DFT results

Y2MgRuC (#123)
functional: r2SCAN
unscreened plasma frequency: 3.07 eV
rms band velocity at the Fermi level: 5.00 ×10⁵ m/s
λ × ρ0: 27.0 ×10⁻¹⁶ Ω m²
minimum plasma energy ħω_p: 2.91 eV
maximum plasma frequency: 3.37 eV
figure of merit ρλ along the optimal transport axis: 24.1 ×10⁻¹⁶ Ω m²

LaMg5Pt2 (#71)
functional: r2SCAN
shear modulus G: 27.1 GPa
elastic modulus: 71.4 GPa
Poisson coefficient: 0.32
density: 6.20 g/cc
modulus of hydrostatic compression: 65.8 GPa
universal anisotropy index A^U: 0.67

Ti3SnO (#63)
functional: r2SCAN
elastic tensor component C11: 184 GPa
elastic tensor component C12: 116 GPa
elastic tensor component C13: 127 GPa
elastic tensor component C22: 170 GPa
elastic tensor component C23: 139 GPa
elastic tensor component C33: 209 GPa

TiTa2Nb3 (#123), +3% uniaxial strain along [110]
functional: HISS
remark: doubtful: it relaxed to a cell whose proportions differ from the given one's by over 8%
density of states within about 0.2 eV of the Fermi energy: 0.953 states/eV per atom
strain-induced change in total energy: -15.56 meV atom⁻¹
uniaxial stress (tension positive): -1.649 GPa

GaN, pair made of Ga-site Cd and N-site S
functional: HSE06
remark: shallow levels aren't counted
q_max (most positive stable charge): 1 e
lowest stable charge state: 0 e

magnesium aluminate (100) (Fd-3m)/copper gallium oxide (01-12) (R-3m)
functional: r2SCAN+rVV10
shortest interfacial contact distance: 1.77 angstrom
interfacial dipole shift: 0.487 eV

Sc3P (#62), (010) facet, 4.1 Å film
functional: PBEsol
surface energy γ: 1.6 J m-2

MgHg3S4 (#215), Hg-site La
functional: HSE06
(+/0) defect level above the top of the valence band: 1.37 eV
(+/0) defect level below the bottom of the conduction band: 0.00 eV

RbGaSbH (#156), at 300 K
functional: r2SCAN+rVV10
frequency at 50% cumulative lattice thermal conductivity for 100 nm grains: 55 cm^-1
frequency at 90% cumulative lattice thermal conductivity for 100 nm grains: 95 cm^-1

ScTe (#129)
functional: r2SCAN
basal-plane ρe-ph at 300 K: 58.54 uOhm cm
phonon-limited resistivity along the c axis at 300 K: 576.4 uOhm cm
e-ph coupling constant: 0.797
average distance an electron travels between collisions at 300 K: 2.373 nm

YMgZnIn (#216)
functional: r2SCAN
average Bader volume of Y: 17.4 Å^3
average Bader volume of Mg: 7.1 Å^3
average Bader volume of Zn: 27.3 Å^3
average Bader volume of In: 36.4 Å^3

Na2PaNpTe4 (#10)
functional: r2SCAN+rVV10
magnitude of ms(Pa) with SOC: 1.31 μB
magnitude of ms(Np) with SOC: 3.77 μB

SrCu(TeO3)2 (#15)
functional: r2SCAN
strontium phonon band centre: 118 cm^-1
copper phonon band centre: 210 cm^-1
tellurium phonon band centre: 179 cm^-1
oxygen phonon band centre: 409 cm^-1

SrNi2V2O8 (#148)
functional: r2SCAN+U
average volume per atom: 12 Å^3/atom
lab value: SrNi2V2O8 (I41cd): volume = 11.84 Å³/atom (diffraction)

SrHF (#216)
functional: r2SCAN
density: 3.65 g/cc
cohesive energy Ec: 4.09 eV atom⁻¹

In2SbGaAlAs5 (#8)
functional: LDA
remark: doubtful: the gap is so narrow that the bands may be crossed or inverted
theoretical bandgap energy: 0.1 eV

NdCu2Ge2 (#139)
functional: r2SCAN
average Bader volume of Nd: 19.6 Å^3
average Bader volume of Cu: 14.3 Å^3
average Bader volume of Ge: 19.5 Å^3

AgScTe2 (#160)
functional: r2SCAN and r2SCAN+rVV10
maximum polar-mode LO frequency ωLO: 259 cm^-1

ZnSnO3 (#38)
functional: SevenNet-0 (machine-learned potential)
average volume per atom: 17 Å^3/atom

MgV2Rh3 (P4/mmm), on the lattice of MgTi2Rh3
functional: HISS
theoretical bandgap energy: 0.0 eV

NiRh6Ir2 (#2)
functional: r2SCAN
volume scaling exponent of the magnetic moment: 5.50
modulus of hydrostatic compression: 284 GPa

RbYGeS4 (#11)
functional: r2SCAN+rVV10 shifted to the HSE06 gap
n at 589 nm along the indicatrix axis 32° from the crystallographic c axis: 2.22
refractive index at 589 nm for light polarized along b: 2.27
refractive index at 589 nm for light polarized at 13° to a: 2.34

Ti2IrPdGa2 (#187)
functional: r2SCAN
bulk elastic modulus: 158 GPa

Rh4PtZn5 (#123)
functional: r2SCAN
ρλ along the worst axis: 14.5 ×10⁻¹⁶ Ω m²